Q: What does DFT-PBE give for gamma-molybdenum monocarbide (P6̄m2)?
A: The volume per atom is 10.4 Å^3/atom.

Task: estimate the PET-OMat-S (machine-learned potential) result for lithium calcium germanate (I4̄2m) ((001) in-plane biaxial strain of +1.5%).
Answer: volume per atom 11.3 Å^3/atom
In experiments on unstrained Li2CaGeO4 (I-42m), the volume is 10.89 Å³/atom (diffraction).

Task: estimate the DFT-PBEsol result for zinc-blende aluminum monophosphide (F4̄3m) (at 4.5 gigapascals).
Answer: volume per atom 19.5 Å^3/atom

Q: What does DFT-r2SCAN give for TlAtF₆ (P3m1)?
A: The volume per atom is 20.9 Å^3/atom.

Task: estimate the DFT-PBEsol result for TiMo (Cmmm).
Answer: volume per atom 15.4 Å^3/atom

Q: What does DFT-r2SCAN give for LaSbSe (P4/nmm)?
A: The volume per atom is 28.3 Å^3/atom.

Q: What does PBE+D3(BJ) give for K2Te (Fm-3m)?
A: The volume per atom is 44.7 Å^3/atom.
In experiments on it, the volume is 45.15 Å³/atom (diffraction).

Q: What does DFT-r2SCAN give for InAlO₃ (P6₃/mmc)?
A: The volume per atom is 10.9 Å^3/atom.

Task: estimate the r2SCAN+rVV10 result for delta-HAlO₂ (Pmn2₁) ((001) in-plane biaxial strain of +1.5%).
Answer: volume per atom 7.1 Å^3/atom
As measured, unstrained HAlO2 (Pmn21) has a volume of 7.05 Å³/atom (diffraction).

Q: What does DFT (LDA) give for SrCd3O4 (Pm-3m)?
A: The volume per atom is 13.3 Å^3/atom.

Q: What does DFT-HSE06 give for MgAl₃TiN₅ (R3m)?
A: The volume per atom is 10.2 Å^3/atom.

Q: What does DFT-r2SCAN give for Li3Ir3SnC (R3)?
A: The volume per atom is 14.6 Å^3/atom.